| Formula | Space group | System | lab value | Method | Remark | Result |
|---|---|---|---|---|---|---|
| MnPdSb6 | C2/m | - | - | r²SCAN | - | bulk modulus 52 GPa |
| Cu2SSeTeZr | C2/m | holes | - | HSE06 + SOC | - | Seebeck coefficient at 600 K (doping 1e+18 per cm³) 493 μV/K; Seebeck coefficient at 600 K (doping 1e+19 per cm³) 298 μV/K; Seebeck coefficient at 600 K (doping 1e+20 per cm³) 113 μV/K |
| D03 LaMg3 | - | - | volume 26.16 Å³/atom (diffraction) | MS-B86bl | - | volume 27 Å³/atom |
| Ba4Bi2O | P21/m | neutral Bi vacancy (11-fold site), 28-atom cell, from the pure elements | - | r²SCAN | - | defect formation energy 3.5 eV |
| AlGaSe3 | Cmc2_1 | - | - | r²SCAN+D3(BJ) | - | volume 23 Å³/atom |
| Pd3PtW2 | Pmm2 | - | - | r²SCAN | - | states at the Fermi level per eV per atom of its element (W 5d) 0.87; states at the Fermi level per eV per atom of its element (Pd 4d) 0.27; states at the Fermi level per eV per atom of its element (Pt 5d) 0.31 |
| InNb4O5F | P4/mmm | - | - | r²SCAN | - | density 6.59 g/cm³; energy above competing phases 74 meV/atom; cohesive energy 6.21 eV/atom; states at Fermi level 0.18 per eV per atom |
| MoN2Sc | R-3m | - | - | r²SCAN | - | unscreened plasma energy of free electrons 3.44 eV; lowest plasmon 12.92 eV; sunlight absorbed by an opaque piece 47 %; mean interband ε2 from 800 to 2500 nm 27 |
| orthorhombic LaGaO3 | Pnma | - | - | optB86b-vdW | - | energy of formation -2.9 eV/atom |
| CrNa2ScSe4 | P2/m | Cd_Cr defect, 1 out of 4 | - | HSE06 | doubtful: the moment doesn't fit the electron count, so bands are partly filled on this k-mesh | computed widest gap near the Fermi level 1.462 eV; computed gap between filled and empty levels 0.000 eV; net spin moment of the cell 8.998 μB; largest spin moment on one atom 3.182 μB |
| G-phase Co16Si7Ti6(111) slab | - | outermost layer Co, subsurface 3 Si, Co, 3 Co, 3 Ti, 3 Co and CoSi4 and, on the other side, outermost layer 3 Co, subsurface 3 Ti, 3 Co and Co | - | r²SCAN | - | mean surface energy 2.36 J/m²; mean tensile surface stress averaged over directions 1.3 N/m |
| film of CoAl (110) on Bi2S3 (100) | - | - | - | r²SCAN+rVV10 | this method failed a lab check: work of separation | work of separation 1.25 J/m² |
| CsO5SeV(100) slab | P2_1 | outermost layer Cs, subsurface O, O, a half layer of O, V and Se, from the bulk band edges | - | r²SCAN | - | surface electron affinity 3.5 eV |
| Ba2NbNdO6 | Fm-3m | - | - | r²SCAN | - | nearest neighbours (Nb–O) 1.99 Å; nearest neighbours (Nd–O) 2.32 Å; nearest neighbours (Ba–O) 3.06 Å |
| 2H delafossite CuGaO2 | - | - | - | r²SCAN | - | rms displacement at 298 K (Cu, c) 0.059 Å; rms displacement at 298 K (Cu, perpendicular to c) 0.112 Å; rms displacement at 298 K (Ga, c) 0.072 Å; rms displacement at 298 K (Ga, perpendicular to c) 0.058 Å; rms displacement at 298 K (O, c) 0.063 Å; rms displacement at 298 K (O, perpendicular to c) 0.070 Å |
| CuHfSi2 | P4/nmm | +1.2% isotropic strain within the (001) plane | - | r²SCAN | without LO-TO splitting | top optical phonon 353 cm-1 |